trigonal TiMnSb₂ in No. 164
functional: r2SCAN
formation energy: -0.41 eV per atom

YAP (YAlO₃)
functional: an optimally tuned hybrid (PBE-based)
tuned share of exact exchange at short range: 30.5 %
spread of the Wannier function that it's tuned on: 1.10 Å²

rhombohedral Pd₃TlBiS₂ in No. 166
functional: r2SCAN
formation energy: -0.37 eV per atom

B20 CoSi
functional: PBEsol
volume: 10.5 Å³ per atom

tetragonal LiTh₃AsO₅ in No. 129
functional: HSE06
calculated band gap: 1.20 eV

trigonal Co₂Rh in No. 164
functional: PET-OMat-S (machine-learned potential)
lowest optical phonon at the zone centre (negative if imaginary): 108.8 cm⁻¹

CsCl-type RuSi in Pm-3m, +1.5% uniaxial strain along [110]
functional: PET-OMAD-S (machine-learned potential)
lowest optical phonon at the zone centre (negative if imaginary): 209.1 cm⁻¹

KTaMoO6 in Cmm2
functional: r2SCAN
net magnetic moment: 0.00 μB per atom

rhombohedral Pb₃AlF₉ in No. 148
functional: r²SCAN+rVV10
calculated least direct gap: 5.31 eV

orthorhombic PtGeSe in No. 29
functional: r²SCAN with spin-orbit coupling
spin splitting at the conduction edge in r2SCAN: 76 meV
spin splitting at the valence edge in r2SCAN: 57 meV
valley splitting of the valence edge in r2SCAN: 0.000 meV

tetragonal Li₂SrSnS₄ in No. 121
functional: r²SCAN+rVV10
volume: 22.0 Å³ per atom
measured: volume 21.94 Å³/atom (296 K, diffraction)

cubic FeCoRuGe in No. 216, double counting: fixed, kelvin: 1200
functional: PBEsol+DMFT at 1200 K with a fixed double counting, paramagnetic
paramagnet's gap by DMFT: 0.0 eV
paramagnet's largest lasting local moment along one axis by DMFT: 2.6 μB
largest instantaneous local moment along one axis by DMFT: 2.83 μB

tetragonal CaRh₂P₂ in No. 139
functional: PBEsol
resistivity times mean free path, ρλ (along c): 12.66 10⁻¹⁶ Ω m²

wurtzite SiC, neutral Si vacancy defect, 48 atoms per supercell
functional: r2SCAN
remark: doubtful: the cell isn't fully relaxed
net spin moment of the cell: 2 μB
largest spin moment on one atom: 0.275 μB

AgCuAl2 in Fm-3m
functional: PET-OMAD-S (machine-learned potential)
lowest optical phonon at the zone centre (negative if imaginary): 78.90 cm⁻¹

tetragonal CsMnP in No. 129
functional: r²SCAN+rVV10
density: 4.60 g/cm³
energy above competing phases: -123 meV/atom
cohesive energy: 3.28 eV/atom

tetragonal WTa₂Pt in No. 123
functional: PBEsol
lowest optical phonon at the zone centre (negative if imaginary): 47.07 cm⁻¹

YScIn2N4 in R-3m
functional: LDA
formation energy: -1.10 eV per atom

monoclinic Sr₈Al₁₂O₂₁Te₂ in No. 8
functional: r²SCAN with independent particles and HSE06's gap, where absorption reaches 1 per μm
remark: by direct transitions alone, 0.18 eV above the indirect gap
photon energy at which absorption reaches 1 per μm: 2.25 eV

strontiofluorite (SrF₂)
functional: PBEsol
mean distance to the nearest neighbour: 2.497 Å
lattice constant a: 5.768 Å
mean distance from the Sr site to its 8 nearest neighbours: 2.497 Å
measured: a = 5.8 Å (300 K)

AuCu3-type YIn₃, at a pressure of 4 GPa
functional: PBEsol
resistivity at 300 K: 10.8 μΩ cm
measured: YIn3 (Pm-3m) at ambient pressure: resistivity 8 μΩ cm (single crystal, 295 K, four-wire resistance)

cubic Ac₂AgCd in No. 225
functional: isotropic Eliashberg theory in PBEsol
superconducting temperature by isotropic Eliashberg theory: 1.8 K

rock-salt CaTe in Fm-3m, at 4 GPa
functional: PET-MAD-S 1.6 (machine-learned potential)
volume: 29.9 Å³ per atom
measured: CaTe (Fm-3m) at ambient pressure: volume 31.93 Å³/atom (diffraction)

orthorhombic WPt in No. 51
functional: r2SCAN
net magnetic moment: 0.00 μB per atom